Computed values

HSE run on ZrVSn [P4/nmm] finished: calculated band gap Eg = 0.00 eV
HSE run on Rb₂Np(PO₄)₂ [P3̄] finished: calculated band gap Eg = 4.03 eV
G0W0 with spin-orbit coupling run on AgAuIn3AsTe4 [C2] finished: calculated band gap Eg = 0.92 eV
HSE run on KVO₃ (potassium metavanadate) [Pbcm] finished: calculated band gap Eg = 4.65 eV [experiment: band gap 3.1 eV (powder, 295 K, diffuse reflectance)]
HSE run on TaPt₂S₂Se₄ [P3m1] finished: calculated band gap Eg = 0.00 eV
r2SCAN+rVV10 run on K₂LiCoH₆ [Fm3̄m] finished: calculated band gap Eg = 2.07 eV
CAM-B3LYP run on Sr4As2ClBr [P-1], P-1 order finished: calculated band gap Eg = 4.58 eV
HSE run on GdSc3(BO3)4 [P-1] finished: calculated band gap Eg = 6.14 eV
GGA-PBEsol run on BaPdSi2 [R-3m] finished: calculated band gap Eg = 0.00 eV
DD-PBE0 run on ordered Mg₀.₅Zn₀.₅Se [I4̄2d] finished: calculated band gap Eg = 3.10 eV
GLLB-SC run on CsGeTaS₅ [P1̄], at 3 GPa finished: calculated band gap Eg = 1.49 eV [experiment: CsGeTaS5 (triclinic) at ambient pressure: band gap 1.99 eV]
HSE run on Ba(BF₄)₂ (barium tetrafluoroborate) [C2/m] finished: calculated band gap Eg = 10.76 eV
HSE run on FrCa(CO₃)F [P6̄2m] finished: calculated band gap Eg = 6.12 eV
HSE run on ordered In₁.₅Ga₀.₅O₃ [Pna2₁] finished: calculated band gap Eg = 2.88 eV
HSE run on RbBr₂Cl [R3m] finished: calculated band gap Eg = 3.19 eV
HSE run on CaMo2O4 [I-4m2] finished: calculated band gap Eg = 2.18 eV
r²SCAN run on CaIn₃Ga [C2/m] finished: calculated band gap Eg = 0.00 eV
HSE run on NaLiBe2F6 [C2/c] finished: calculated band gap Eg = 9.98 eV
HSE run on Rb₂CeBiSe₄ [P2/m] finished: calculated band gap Eg = 2.40 eV
PBEsol+DMFT run on Zr₆PtPd [Pm3̄] finished: calculated band gap Eg = 0.00 eV
PBEsol+DMFT run on ZrV₄W [F4̄3m] finished: calculated band gap Eg = 0.00 eV
r²SCAN run on Y3Co4B4C3 [I4/mmm] finished: calculated band gap Eg = 0.00 eV
OFR2 run on B₂NAs [Pmn2₁], fixed B₂NP cell finished: calculated band gap Eg = 0.00 eV
r2SCAN+D3(BJ)-ATM run on zinc-blende GaSb [F-43m] finished: calculated band gap Eg = 0.51 eV [experiment: band gap 0.67 eV (298 K)]